Computed values

Compound, Space group, System, lab value, Theory, Remark, Net magnetic moment [μB/atom]
Rb2TcI4Cl2, C2/m, -, -, r²SCAN+rVV10, -, 0.00
fresnoite-type Na2VO(P2O7), -, -, -, r²SCAN+U, -, 0.00
SiS, Cmc21, -, -, r²SCAN+rVV10, -, 0.00
ScZrN, R-3m, -, -, r2SCAN, the magnetic order is undecided, 0.03
Cs2PuCl6, P-3m1, +1.6% biaxial strain in the (11-20) plane, -, LDA+U, -, 0.44
WFeRu2, P4/mmm, -, -, r2SCAN, -, 0.00
Nb12MnIr3, Fm-3, -, -, r2SCAN, the magnetic order is undecided, 0.00
CrRuTe3, C2/m, -, -, r²SCAN+rVV10, the magnetic order is undecided, 0.62
Cu2Sb-type MnAlGe, P4/nmm, -, "net moment = 0.567 μB/atom (extrapolated to 0 K, by magnetisation measurements, on a single crystal)", PBEsol, -, 0.58
C30H34Co2N4O8, P-1, -, -, r²SCAN+rVV10, -, 0.04
ScTi2In, Cmcm, -, -, r2SCAN, -, 0.94
Mg8Hg7RuSe8S8, Cm, -, -, r²SCAN+rVV10, -, 0.12